Computed values

At the r2SCAN+rVV10 level, RbInP2S7 in C2 shows a me* at 20° from the (100) plane normal of 1.4 mₑ, an electron effective mass along [010] of 1.6 mₑ and an effective electron mass at 20° to the c direction of 4.7 mₑ.
At the r2SCAN+rVV10 level, K3USn2Te6 in C2/m shows an electron effective mass of 4.20 mₑ.
In experiments on unstrained AgAlSe2 (I-42d), a = 5.968 Å. In experiments on unstrained AgAlSe2 (chalcopyrite, I-42d), the density is 5.07 g/cm³ (X-ray). According to HSE06 hybrid DFT, chalcopyrite silver aluminum selenide (+0.8% axial strain in the [110] direction) has an a-axis lattice constant of 6.029 angstrom, a unit-cell parameter c of 10.91 angstrom, a mass per unit volume of 4.903 g cm⁻³, a mean NN distance of 2.466 angstrom, a shortest Ag–neighbor distance in the first coordination shell of 2.675 angstrom and a d_max from Ag to its first coordination shell of 2.681 angstrom.
According to r2SCAN+rVV10, the 121Sb nuclear gamma resonance (NGR) spectrum of Zr3SbSe8 in R-3m has a δ(Sb) relative to InSb of -3.13 mm/s, a quadrupole coupling eQV_zz at the Sb site of 2.11 mm/s, a zz component of the Sb electric-field-gradient tensor in its principal axis system of -4.80 ×10²¹ V/m² and a η of the EFG at Sb of 0.01.
According to r2SCAN meta-GGA, Ba3Sb2O7 in I4/mmm has a bulk modulus K of 113 GPa.
According to r2SCAN meta-GGA, SrSe2O5 in P-1 has a density of states effective mass for electrons of 5.4 mₑ, an effective density of states for electrons at room temperature of 3.2e+20 per cm³, a CB1–CB2 separation of 0.02 eV, a hole mass of 7.0 mₑ, a density-of-states mass md* for holes of 6.0 mₑ and a valence band effective density of states Nv at room temperature of 3.7e+20 per cm³.
In the lab, CuInSe2 (I-42d) shows a band gap of 1.04 eV (298 K). According to r2SCAN meta-GGA, copper indium diselenide in Pna2_1 (NSP calculation) has a calculated direct band gap of 0.07 eV.
According to r2SCAN with HSE06 band edges, Cl on O's site in Bi4Ta2O11 in P-1 (site 2i at 0.09 0.61 0.12) has a ZPL position for hole capture by a center of charge -1 of 2.83 eV, a lattice relaxation energy for hole capture by the -1 charge state of 0.73 eV, an average phonon energy for hole capture in charge state -1 of 43 meV, a classical barrier height Eb for nonradiative h⁺ capture at q = -1 of 1.49 eV, a vertical emission energy for radiative hole capture by the -1 state of 2.09 eV and a FWHM at room temperature of the luminescence from hole capture by a centre of charge -1 of 0.51 eV.